Calculated properties

Calculations on V2AlC MAX phase with B3LYP yield a lattice parameter along the a axis of 2.914 angstrom and a lattice parameter c of 12.999 angstrom. As measured, it has a = 2.91, c = 13.19 Å (MAX phase). Calculations on Pt3Si [C2/m] (biaxially strained by +0.75% in the (001) plane) with r2SCAN yield a lattice parameter along the a axis of 7.736 angstrom, a cell parameter along the b axis of 7.919 angstrom, a lattice parameter c of 5.383 angstrom, a density of 17.01 g/cm^3, a mean distance to the closest neighbouring atom of 2.385 angstrom and a min. Pt–1NN distance of 2.342 angstrom. Experimentally, Pt3Si (C2/m) has a = 7.724, b = 7.767, c = 5.39 Å (on the paper's own axes). Experimentally, unstrained Pt3Si (α, low-temperature, GePt3 type, C2/m) has a density of 17.56 g/cm³. Calculations on wurtzite MgTe [P63mc] with MS2 yield a lattice parameter along the a axis of 4.579 angstrom and a lattice parameter c of 7.430 angstrom. Experimentally, MgTe (P63mc) has a = 4.53, c = 7.34 Å (wurtzite). With r2SCAN, we obtain for P substituting for O (next to 1 Cu and 2 W) in CuGaW2O8 [C2/c] (1 in 32) a lattice parameter along the a axis of 9.399 angstrom, a cell parameter along the b axis of 11.44 angstrom, a lattice parameter c of 4.953 angstrom, an average bond length at the dopant site (3 nearest neighbors) of 2.261 angstrom and a ΔV/V (per-atom volumes) of 3.456 %. With revPBE+D3, we obtain for alpha-CsCl [Pm-3m] a lattice parameter along the a axis of 4.197 angstrom. In the lab, it shows a = 4.11 Å (CsCl type, 298 K). Calculations on Ag2B2S3Se [C2] (C2 ordering, 46% unlike pairs) with HSE06 yield a lattice parameter along the a axis of 10.09 angstrom, a cell parameter along the b axis of 5.472 angstrom, a lattice parameter c of 5.675 angstrom, a density of 5.118 g/cm^3 and a mean distance to the closest neighbouring atom of 2.106 angstrom. With r2SCAN, we obtain for HgZn3SeTe3 [Amm2] a lattice parameter along the a axis of 4.326 angstrom, a cell parameter along the b axis of 8.670 angstrom, a lattice parameter c of 12.26 angstrom, a density of 6.202 g/cm^3 and a mean distance to the closest neighbouring atom of 2.609 angstrom. Calculations on α-FeP4 [P21/c] with PBE yield a lattice parameter along the a axis of 4.623 angstrom, a cell parameter along the b axis of 13.698 angstrom and a lattice parameter β of 101.49 degrees. Calculations on CdHg3Te4 [P-4m2] with r2SCAN yield a lattice parameter along the a axis of 4.651 angstrom and a lattice parameter c of 13.11 angstrom. Calculations on In substituting for Ga in Ni2GaGeO6 [R3] (1 in 4) with r2SCAN yield a lattice parameter along the a axis of 4.966 angstrom, a lattice parameter c of 13.45 angstrom, an average bond length at the dopant site (6 nearest neighbors) of 2.139 angstrom and a ΔV/V (per-atom volumes) of 2.075 %. With PBEsol, we obtain for an Al substitutional on Si in Mn2FeSi [I4/mmm] (1/8 substitution) (remark: doubtful) a lattice parameter along the a axis of 3.914 angstrom, a lattice parameter c of 11.21 angstrom, an average bond length at the dopant site (8 nearest neighbors) of 2.455 angstrom and a ΔV/V (per-atom volumes) of 0.760 %. Calculations on SbAl4PAs4 [Imm2] with r2SCAN yield a lattice parameter along the a axis of 4.025 angstrom, a cell parameter along the b axis of 4.029 angstrom, a lattice parameter c of 29.95 angstrom, a density of 3.831 g/cm^3, a mean distance to the closest neighbouring atom of 2.473 angstrom and a min. Sb–1NN distance of 2.798 angstrom. With PBEsol, we obtain for U2Fe3Si [P63/mmc] a lattice parameter along the a axis of 5.074 angstrom, a lattice parameter c of 7.319 angstrom, a density of 13.67 g/cm^3 and a mean distance to the closest neighbouring atom of 2.467 angstrom. When it is measured, a = 5.145, c = 7.717 Å (MgZn2 type). Calculations on BeSn2ZnTe4 [C2/m] (biaxially strained by -2% in the (001) plane) with PBEsol yield a lattice parameter along the a axis of 14.28 angstrom, a cell parameter along the b axis of 4.018 angstrom, a lattice parameter c of 7.041 angstrom, a density of 6.861 g/cm^3, a mean distance to the closest neighbouring atom of 2.805 angstrom and a min. Be–1NN distance of 2.697 angstrom. Calculations on a Co substitutional on Ir in Y3Ir2Pd [Cmmm] (with 12.5% cobalt) with r2SCAN yield a lattice parameter along the a axis of 4.902 angstrom, a cell parameter along the b axis of 14.69 angstrom, a lattice parameter c of 3.399 angstrom, an average bond length at the dopant site (8 nearest neighbors) of 2.982 angstrom and a ΔV/V (per-atom volumes) of 0.130 %. With r2SCAN, we obtain for Ga2AlN3 [P3m1] (+1% axial strain in the [0001] direction) a lattice parameter along the a axis of 3.148 angstrom, a lattice parameter c of 7.804 angstrom, a density of 5.167 g/cm^3, a mean distance to the closest neighbouring atom of 1.922 angstrom, a min. N–1NN distance of 1.894 angstrom and a largest N–ligand distance in the first coordination shell of 1.975 angstrom. With r2SCAN, we obtain for CaAgTaS4 [Cmcm] a lattice parameter along the a axis of 7.671 angstrom, a cell parameter along the b axis of 11.36 angstrom and a lattice parameter c of 8.116 angstrom. Calculations on an I substitutional on Cl (6-fold site) in Cs2ScCl5 [P4/mmm] (1/20 substitution) with r2SCAN yield a lattice parameter along the a axis of 7.532 angstrom, a lattice parameter c of 5.213 angstrom, an average bond length at the dopant site (2 nearest neighbors) of 2.871 angstrom and a ΔV/V (per-atom volumes) of 4.226 %. Calculations on Au2Si [Fm-3m] with r2SCAN yield a lattice parameter along the a axis of 5.988 angstrom. With r2SCAN, we obtain for Mg3Y3AgCuZn [P3] a lattice parameter along the a axis of 7.543 angstrom and a lattice parameter c of 4.112 angstrom. With rev-vdW-DF2, we obtain for GaV4S8 [F-43m] a lattice parameter along the a axis of 9.600 angstrom. Experimentally, it has a = 9.661 Å (300 K, X-ray powder diffraction). With vdW-DF3-opt2, we obtain for Re2C [P63/mmc] a lattice parameter along the a axis of 2.849 angstrom and a lattice parameter c of 9.865 angstrom. In experiments on Re2C (P63/mmc), a = 2.842, c = 9.858 Å (powder XRD). Calculations on D024 TiPd3 with rVV10 yield a lattice parameter along the a axis of 5.591 angstrom and a lattice parameter c of 9.135 angstrom. Measurements on it find a = 5.489, c = 8.964 Å. With r2SCAN, we obtain for ordered Cd0.25Zn0.75Te [Pmm2] a lattice parameter along the a axis of 4.390 angstrom, a cell parameter along the b axis of 8.812 angstrom, a lattice parameter c of 6.230 angstrom, a density of 5.643 g/cm^3 and a mean distance to the closest neighbouring atom of 2.672 angstrom.